First-principles data

CoNi5Si3 (space group Amm2) by a learned potential, harmonic, on a structure that the potential relaxed and DFT didn't -> upper-to-lower edge frequency ratio of the lowest phonon band gap (machine-learning potential, 1 if no gap) 1, zero-point vibrational energy (ZPVE) from a machine-learning interatomic potential 45.0 meV per atom, harmonic lattice entropy at 298 K from ML force field phonons 224.1 J/(mol K)
Ca$_3$MoO$_6$ (space group P2$_1$/c) by a learned potential, harmonic, on a structure that the potential relaxed and DFT didn't -> upper-to-lower edge frequency ratio of the lowest phonon band gap (machine-learning potential, 1 if no gap) 1.06, zero-point vibrational energy (ZPVE) from a machine-learning interatomic potential 63.4 meV per atom, harmonic lattice entropy at 298 K from ML force field phonons 199 J/(mol K)
Ca$_2$Nb$_2$O$_7$ (space group Pna2$_1$) by a learned potential, harmonic, on a structure that the potential relaxed and DFT didn't -> upper-to-lower edge frequency ratio of the lowest phonon band gap (machine-learning potential, 1 if no gap) 1.03, zero-point vibrational energy (ZPVE) from a machine-learning interatomic potential 64.6 meV per atom, harmonic lattice entropy at 298 K from ML force field phonons 228 J/(mol K) [measured: Ca2Nb2O7 (P21): standard entropy 212.4 J/(mol K) (298.15 K, relaxation calorimetry)]
CaGaSb$_2$ (space group Pmc2$_1$) by PET-MAD, harmonic, on a structure that the potential relaxed and DFT didn't -> upper-to-lower edge frequency ratio of the lowest phonon band gap (machine-learning potential, 1 if no gap) 1, zero-point vibrational energy (ZPVE) from a machine-learning interatomic potential 24.1 meV per atom, harmonic lattice entropy at 298 K from ML force field phonons 160.4 J/(mol K)
SrLaCuN$_2$ (space group I4mm) by PET-MAD, harmonic, on a structure that the potential relaxed and DFT didn't -> upper-to-lower edge frequency ratio of the lowest phonon band gap (machine-learning potential, 1 if no gap) 1.4, zero-point vibrational energy (ZPVE) from a machine-learning interatomic potential 44.3 meV per atom, harmonic lattice entropy at 298 K from ML force field phonons 143.0 J/(mol K)
ZrC$_2$N$_4$ (space group Pbcn) by PET-MAD, harmonic, on a structure that the potential relaxed and DFT didn't -> upper-to-lower edge frequency ratio of the lowest phonon band gap (machine-learning potential, 1 if no gap) 1.05, zero-point vibrational energy (ZPVE) from a machine-learning interatomic potential 126.6 meV per atom, harmonic lattice entropy at 298 K from ML force field phonons 80.5 J/(mol K)
CuFeHf2O6 (space group P21/c) by PET-OMat, harmonic, on a structure that the potential relaxed and DFT didn't -> upper-to-lower edge frequency ratio of the lowest phonon band gap (machine-learning potential, 1 if no gap) 1, zero-point vibrational energy (ZPVE) from a machine-learning interatomic potential 62.8 meV per atom, harmonic lattice entropy at 298 K from ML force field phonons 212 J/(mol K)
Ti$_2$(CN$_2$)N$_2$ (space group Immm) by PET-MAD, harmonic, on a structure that the potential relaxed and DFT didn't -> upper-to-lower edge frequency ratio of the lowest phonon band gap (machine-learning potential, 1 if no gap) 1.58, zero-point vibrational energy (ZPVE) from a machine-learning interatomic potential 96.7 meV per atom, harmonic lattice entropy at 298 K from ML force field phonons 103.6 J/(mol K)
Ir$_2$Pt$_6$Si$_3$B (space group Cm), element: B by a learned potential, harmonic, on a structure that the potential relaxed and DFT didn't -> upper-to-lower edge frequency ratio of the lowest phonon band gap (machine-learning potential, 1 if no gap) 1.69, zero-point vibrational energy (ZPVE) from a machine-learning interatomic potential 41.6 meV per atom, harmonic lattice entropy at 298 K from ML force field phonons 358 J/(mol K), average vibrational frequency of B from a machine-learning potential 534 cm-1, MLIP-predicted per-axis RMS thermal displacement of B atoms at 298 K 0.073 Å
Ti$_{24}$Ta$_2$O$_{53}$ (space group C2) by a learned potential, harmonic, on a structure that the potential relaxed and DFT didn't -> upper-to-lower edge frequency ratio of the lowest phonon band gap (machine-learning potential, 1 if no gap) 1, zero-point vibrational energy (ZPVE) from a machine-learning interatomic potential 74.6 meV per atom, harmonic lattice entropy at 298 K from ML force field phonons 1304 J/(mol K)
Ag$_2$CdSnSeS$_3$ (space group Cm) by a learned potential, harmonic, on a structure that the potential relaxed and DFT didn't -> upper-to-lower edge frequency ratio of the lowest phonon band gap (machine-learning potential, 1 if no gap) 1.13, zero-point vibrational energy (ZPVE) from a machine-learning interatomic potential 30.5 meV per atom, harmonic lattice entropy at 298 K from ML force field phonons 315.2 J/(mol K)
LaCd$_{11}$Zn (space group C2/m), element: La by a learned potential, harmonic, on a structure that the potential relaxed and DFT didn't -> upper-to-lower edge frequency ratio of the lowest phonon band gap (machine-learning potential, 1 if no gap) 1, zero-point vibrational energy (ZPVE) from a machine-learning interatomic potential 17.4 meV per atom, harmonic lattice entropy at 298 K from ML force field phonons 618 J/(mol K), average vibrational frequency of La from a machine-learning potential 96 cm-1, MLIP-predicted per-axis RMS thermal displacement of La atoms at 298 K 0.089 Å
Ba$_3$Sn$_3$Bi$_4$ (space group P2$_1$/m) by PET-MAD, harmonic, on a structure that the potential relaxed and DFT didn't -> upper-to-lower edge frequency ratio of the lowest phonon band gap (machine-learning potential, 1 if no gap) 1, zero-point vibrational energy (ZPVE) from a machine-learning interatomic potential 13.5 meV per atom, harmonic lattice entropy at 298 K from ML force field phonons 545 J/(mol K)
GdIn$_2$O$_4$ (space group R3m) by PET-OMat, harmonic, on a structure that the potential relaxed and DFT didn't -> upper-to-lower edge frequency ratio of the lowest phonon band gap (machine-learning potential, 1 if no gap) 1.03, zero-point vibrational energy (ZPVE) from a machine-learning interatomic potential 50.4 meV per atom, harmonic lattice entropy at 298 K from ML force field phonons 178.5 J/(mol K)
LuMoGe (space group Pnma) by PET-MAD, harmonic, on a structure that the potential relaxed and DFT didn't -> upper-to-lower edge frequency ratio of the lowest phonon band gap (machine-learning potential, 1 if no gap) 1.03, zero-point vibrational energy (ZPVE) from a machine-learning interatomic potential 28.2 meV per atom, harmonic lattice entropy at 298 K from ML force field phonons 105.3 J/(mol K)
LaHfO (space group Pmma) by PET-MAD, harmonic, on a structure that the potential relaxed and DFT didn't -> upper-to-lower edge frequency ratio of the lowest phonon band gap (machine-learning potential, 1 if no gap) 1.34, zero-point vibrational energy (ZPVE) from a machine-learning interatomic potential 31.2 meV per atom, harmonic lattice entropy at 298 K from ML force field phonons 103.5 J/(mol K)